{"formula": "chalcopyrite BeGeN2", "xc": "hybrid DFT (HSE06)", "heat of formation [eV per atom]": -0.68}
{"formula": "Ge2N3Na", "sg": "No. 8", "xc": "DFT (r2SCAN)", "heat of formation [eV per atom]": -0.30}
{"formula": "Pr2ScMoO6", "sg": "P21/c", "xc": "DFT (r2SCAN)", "heat of formation [eV per atom]": -3.24}
{"formula": "Ba3CsF11Pb2", "sg": "No. 8", "xc": "DFT (r2SCAN)", "heat of formation [eV per atom]": -3.42}
{"formula": "alpha-quartz silica", "xc": "PW91", "remark": "doubtful: it includes the strain energy of another functional's geometry", "heat of formation [eV per atom]": -2.87, "experiment": "formation enthalpy -910.9 kJ/mol (298 K, Kubaschewski thermochemical tables)"}
{"formula": "AsLaMnSe", "sg": "No. 129", "xc": "DFT (r2SCAN)", "heat of formation [eV per atom]": -1.37}
{"formula": "RbIrPbH6", "sg": "P63mc", "xc": "DFT (r2SCAN)", "heat of formation [eV per atom]": -0.21}
{"formula": "C4EuPd4", "sg": "No. 137", "xc": "PBE+U", "heat of formation [eV per atom]": 0.49}